We ran rev-vdW-DF2 on titanium aluminum carbide (Ti2AlC) (R3m, rhombohedral) and found that its calculated energy gap is 0.00 eV. In the lab, Ti2AlC (MAX phase) shows a band gap of 0 eV (metallic, no gap).

When H_i in ordered Hg0.5Zn0.5S (Cm, monoclinic) (under the most favorable growth conditions for the defect) is calculated with r2SCAN with HSE06 band edges, the E_form (E_F at midgap) is 0.94 eV.

When F on O's site in Te2O3F2 (P-1) (site 2i at 0.14 0.68 0.07) is calculated with HSE (remark: further charges may be stable), the transition level (1+/1-) above E_v is 3.46 eV and the transition level (1+/1-) below E_c is 1.20 eV.

We ran r²SCAN on calcium magnesium tungsten nitride (Ca2MgWN4) (Pmn2_1, orthorhombic) (remark: signs depend on the cell's orientation) and found that its electronic EO coefficient r33^el is 0.53 pm/V, its electronic EO coefficient r13^el is -0.46 pm/V, its electronic EO coefficient r23^el is -0.45 pm/V, its electronic EO coefficient r51^el is -0.47 pm/V and its electronic EO coefficient r42^el is -0.44 pm/V.

When ordered Mg0.2Hg0.4Zn0.4S (I-4m2, tetragonal) is calculated with GGA-PBEsol, the formation energy per atom is -0.68 eV per atom.

We ran r²SCAN on VSe (P-6m2) and found that its average volume per atom is 15.5 Å^3/atom. Experimentally, VSe (P63/mmc) has a volume of 16.59 Å³/atom (diffraction).

When calcium copper oxide (CaCu7O12) (Im-3, cubic) is calculated with r²SCAN, the average volume per atom is 9.4 Å^3/atom.

When rubidium silver tantalum sulfide (Rb2AgTaS4) (Fddd, orthorhombic) is calculated with r2SCAN and r2SCAN+rVV10, the high-frequency dielectric constant is 3.86, the ionic contribution to the dielectric constant is 2.60, the real part of the refractive index is 1.96, the birefringence is 0.273, the below-bandgap Fresnel reflectance is 0.106 and the electronic polarisability is 27.0 Å³ per formula unit.

When intermetallic ZrNiGa (P-62m, hexagonal) is calculated with r²SCAN (remark: has imaginary modes; without LO-TO splitting), the highest-frequency Γ mode without LO–TO splitting is 238 cm⁻¹.

When cadmium tin lead phosphide (Cd2SnPbP4) (I-4, tetragonal) is calculated with HSE, the average electron effective mass is 0.05 m₀.

When electron transport in calcium gallium nitride (Ca3GaN3) (P6_3/m, hexagonal) is calculated with r2SCAN with spin–orbit coupling, the thermoelectric power (TEP) at 900 K with doping of 1e+18 per cubic centimetre is -473 uV/K, the thermoelectric power (TEP) at 900 K with doping of 1e+19 per cubic centimetre is -280 uV/K and the thermoelectric power (TEP) at 900 K with doping of 1e+20 per cubic centimetre is -115 uV/K.

We ran r2SCAN+rVV10 on C8H5BrN2S (P-1, triclinic) and found that its average volume per atom is 11.6 Å^3/atom. As measured, it has a volume of 12.42 Å³/atom (291 K, diffraction).

When intermetallic Ti3VCo2 (P4/mmm, tetragonal) is calculated with r2SCAN with spin–orbit coupling, the magnetization due to electron spin is 0.07 T.

We ran GGA-PBEsol on rock-salt ZrN (Fm-3m) and found that its formation energy per atom is -1.93 eV per atom. When it is measured, the formation enthalpy is -87 kcal/mol, or -1.89 eV/atom (298 K).

We ran HSE06 with spin–orbit coupling on lanthanum gold oxide (LaAuO) (P4/nmm, tetragonal) and found that its S (undoped, τ ∝ 1/DOS, 300 K) is -247 uV/K, its S (undoped, τ ∝ 1/DOS, 600 K) is -233 uV/K and its S (undoped, τ ∝ 1/DOS, 900 K) is -217 uV/K.

We ran BEEF-vdW on radium palladium chloride (RaPdCl6) (R-3m, rhombohedral) and found that its hole conductivity effective mass (directional harmonic mean) is 2.014 m₀, its G_Hill is 7.41 GPa, its Young's modulus (Voigt–Reuss–Hill average) is 19.37 GPa, its c11 is 18.61 GPa and its c12 is 10.74 GPa.

We ran r²SCAN on intermetallic HfNiCuAl (P-3m1, trigonal) and found that its bulk elastic modulus is 156 GPa.

We ran PET-OMat-S (machine-learned potential) on intermetallic ZrIn3 (I4/mmm, tetragonal) and found that its formation energy per atom is -0.22 eV per atom.

When gold iridium sulfide (AuIrS2) (P6_3/mmc, hexagonal) is calculated with r2SCAN with spin–orbit coupling, the VB spin splitting is 0.00 meV, the spin-splitting coefficient α_VB is 0.00 eV Å, the conduction band spin-splitting energy is 0.00 meV and the conduction-band spin-splitting coefficient α is 0.00 eV Å.

When Fd-3m La2Zr2O7(110) on P-3m1 SrMg2As2(0001) is calculated with r2SCAN+rVV10 with HSE06 band edges, the valence band step from SrMg2As2 to La2Zr2O7 is -3.45 eV and the conduction band step from SrMg2As2 to La2Zr2O7 is 0.241 eV.

When GaSe on Mo0.25W0.75Se2 is calculated with r2SCAN+rVV10 with HSE06 band edges, the conduction band step from Mo0.25W0.75Se2 to GaSe is 0.238 eV.

We ran HISS on 3R-CuInO2 (+1.5% [11-20] uniaxial strain) and found that its lowest zone-centre optic mode frequency (negative when imaginary) is 128.2 cm⁻¹.

We ran r2SCAN+rVV10 on rubidium potassium zinc bromide (Rb2KZnBr5) (I4/mcm, tetragonal) and found that its formation energy relative to the convex hull is 18 meV per atom, its crystal binding energy relative to isolated atoms is 2.98 eV per atom and its density is 3.75 g cm⁻³.

When H-type La2Si2O7 is calculated with r²SCAN (remark: without LO-TO splitting), the highest-frequency Γ mode without LO–TO splitting is 1012 cm⁻¹.